Computed values

Formula, Symmetry, System, Method, Remark, Result, measured
β-Ga2O3, C2/m, C replacing O paired with Zn replacing Ga, HSE06, -, binding energy (positive if they attract) (Fermi level at mid-gap) 2.27 eV; binding energy (positive if they attract) (Fermi level at the conduction band's bottom) -1.03 eV; binding energy (positive if they attract) (between neutral defects) 1.70 eV, -
monoclinic MnSbTe, P21/c, -, r²SCAN+rVV10, -, "sizes of spin moments (with spin-orbit coupling, Mn) 4.07 μB; net spin moment (with spin-orbit coupling) 4.00 μB per formula unit", -
tetragonal Sr(AsF6)2, I-42d, -, r2SCAN, -, electron mass (in the ab plane) 1.2 m_e; electron mass (along c) 1.1 m_e, -
eta-carbide-type Ti3Cu3O, -, -, r2SCAN, -, magnetisation 0.17 T; spin polarisation at Fermi level 12 %, -
monoclinic Y3ZnSn3 intermetallic, C2/m, -, r2SCAN, -, field gradient Vzz (Zn) 1.44 ×10²¹ V/m²; field gradient's asymmetry (Zn) 0.61; quadrupole coupling size (Zn) 4.25 MHz; highest NQR line (Zn) 1.20 MHz, -
monoclinic Cs4SnO4 (cesium tin oxide), P21/c, O 1s core level, HSE06, -, binding energy from the valence band top 525.95 eV, -
Ga4Al3PAs6, R3m, -3% uniaxial strain along [0001], HSE06, -, volume 22.2 Å³/atom, -
orthorhombic NiAsP, Pmn21, -, r2SCAN, -, states at the Fermi level per eV per atom of its element (Ni 3d) 0.36; states at the Fermi level per eV per atom of its element (As 4s) 0.052; states at the Fermi level per eV per atom of its element (As 4p) 0.21; states at the Fermi level per eV per atom of its element (P 3p) 0.23, -
cubic ScMgAu2 intermetallic, Fm-3m, -, r2SCAN, -, bulk modulus 106 GPa, -
orthorhombic Mg3ZnSe4 (magnesium zinc selenide), Pmn21, -, "the study of doping limits (r²SCAN, against HSE06's band edges)", -, n-type doping limit below the conduction-band bottom -0.03 eV, -
LaAlO3 glass, -, P replacing O, HSE06, this method missed its lab check; a learned potential made the glass, standard deviation over sites of the vertical level above valence band (charge 0 to +1) 0.27 eV; standard deviation over sites of the vertical level above valence band (charge 0 to -1) 0.28 eV; standard deviation over sites of the vertical level above valence band (charge -1 to 0) 0.24 eV, -
triclinic YMnW2O8 (yttrium manganese tungsten oxide), P1, -, r²SCAN+U, -, elastic constant (C45) 1.2 GPa; elastic constant (C46) -13.7 GPa; elastic constant (C56) -16.1 GPa, -
orthorhombic KB5O6(OH)4·2H2O, Aea2, holes, HSE06+SOC, "The holes are so heavy that they may hop rather than move in bands, which the calculation assumes", Seebeck coefficient at 300 K (doping 1e+18 per cm³) 710 μV/K; Seebeck coefficient at 300 K (doping 1e+19 per cm³) 512 μV/K; Seebeck coefficient at 300 K (doping 1e+20 per cm³) 315 μV/K; Seebeck coefficient at 300 K (doping 1e+21 per cm³) 123 μV/K, -
La2Pt5Al3, Ibam, -, r2SCAN, -, states at Fermi level with spin-orbit coupling 0.54 per eV per atom; cohesive energy with spin-orbit coupling 5.55 eV/atom, -
triclinic Mg2Cd2SeS3, P1, -, optPBE-vdW, -, mean electron effective mass 0.18 m_e, -
Ho6OsO12, R-3, -, r2SCAN, -, mean spins with what they induce (Os) 2 μB, -
monoclinic Ca3Al2Ge4 (calcium aluminum germanide), C2/m, -, r2SCAN, -, mean Bader basin volume (Ca) 14.6 Å³; mean Bader basin volume (Al) 10.8 Å³; mean Bader basin volume (Ge) 36.0 Å³, -
rhombohedral CeIr3 intermetallic, R-3m, -, r2SCAN, -, net spin moment (with spin-orbit coupling) 0.09 μB per formula unit, -
triclinic WSb2O6, P-1, -, HSE06, -, electronic permittivity 5.06; refractive index 2.25; birefringence 0.205; reflectance below the gap 0.148; electronic polarisability 17.6 Å³ per formula unit, "WSb2O6 (tungstibite, P21212): refractive index = 2.58 (single crystal, at 589 nm, greatest principal value)"
Cmcm NbB(010)/C2/c BiO2(001) stack, -, -, r²SCAN+rVV10, -, shortest distance across 1.78 Å; interface dipole -1.45 eV, -
"SiN:H glass (70 at.% Si, 14 at.% N and 16 at.% H, density 2.475 g/cm³)", -, -, r²SCAN+rVV10, a learned potential made the glass, Young's modulus 118.744 GPa; mean coordination 3.853; mean bond length 2.178 Å; formation energy -0.021 eV/atom; pressure 4.141 GPa, -
cubic K2ReCl6, -, -, MACE-MPA-0 (machine-learned potential), not the ground state, volume 29.1 Å³/atom, volume = 26.64 Å³/atom (diffraction)
monoclinic KNbS4 (potassium niobium sulfide), C2/c, -, r²SCAN+rVV10, -, bulk modulus 16 GPa, -
AlSb0.491P0.509, F-43m, random alloy, r²SCAN+rVV10, -, mixing energy 55.2 meV/atom; interaction parameter 0.442 eV per shared site; density 3.50 g/cm³; volume above Vegard's law -0.6 %, -